Computed values

According to r²SCAN, Ni2AgSn4 (R-3m) has a V/N of 19.8 Å3/atom.

According to r²SCAN+U, Ba2CoSi2O7 (C2/c) has a V/N of 15.0 Å3/atom. Experimentally, it has a volume of 14.91 Å³/atom (diffraction).

At the r²SCAN level, B3Ca4GdO10 (Cm) shows a V/N of 12.5 Å3/atom. As measured, it has a volume of 12.49 Å³/atom (diffraction).

At the HISS level, Sc4As3S (Cmmm) (-1% biaxial strain in the (001) plane) shows a V/N of 19.4 Å3/atom.

According to MACE-MPA-0 (machine-learned potential), Rh2SnY (I4/mmm) (remark: doubtful: it relaxed to a cell whose proportions differ from the given one's by over 8%) has a V/N of 18.5 Å3/atom.

At the r²SCAN+U+rVV10 level, Ca2NiO3Br (P4/nmm) shows a V/N of 14.8 Å3/atom.

At the PBEsol level, alpha-Sn (Fd-3m) (+1.2% (001) biaxial strain) shows a V/N of 35.2 Å3/atom. In the lab, unstrained Sn (Fd-3m) shows a volume of 34.19 Å³/atom (diffraction).

At the r²SCAN level, L12 Co3Ti (Pm-3m) (remark: doubtful) shows a V/N of 11.5 Å3/atom. When it is measured, the volume is 11.38 Å³/atom (diffraction).

According to PET-OMat-S (machine-learned potential), PtNi3 (I4/mmm) has a V/N of 12.1 Å3/atom.

According to HSE06, β-Mn2V2O7 (C2/m) has a V/N of 12.9 Å3/atom. In experiments on it, the volume is 12.85 Å³/atom (diffraction).

At the r²SCAN level, P2Si2Ti5 (Cmce) shows a V/N of 14.9 Å3/atom.

At the TM level, Ta8Pd (I4/mmm) (at 3 GPa) shows a V/N of 17.3 Å3/atom.

According to r²SCAN, Pd2TiO6 (C2/m) has a V/N of 11.0 Å3/atom.

According to r²SCAN, Mg2ZnP2 (P3m1) has a V/N of 18.2 Å3/atom.

According to r²SCAN, Ag4EuSn4Sr (P4mm) has a V/N of 25.1 Å3/atom.

According to r²SCAN, B3Hf2Pb (P-3m1) has a V/N of 14.1 Å3/atom.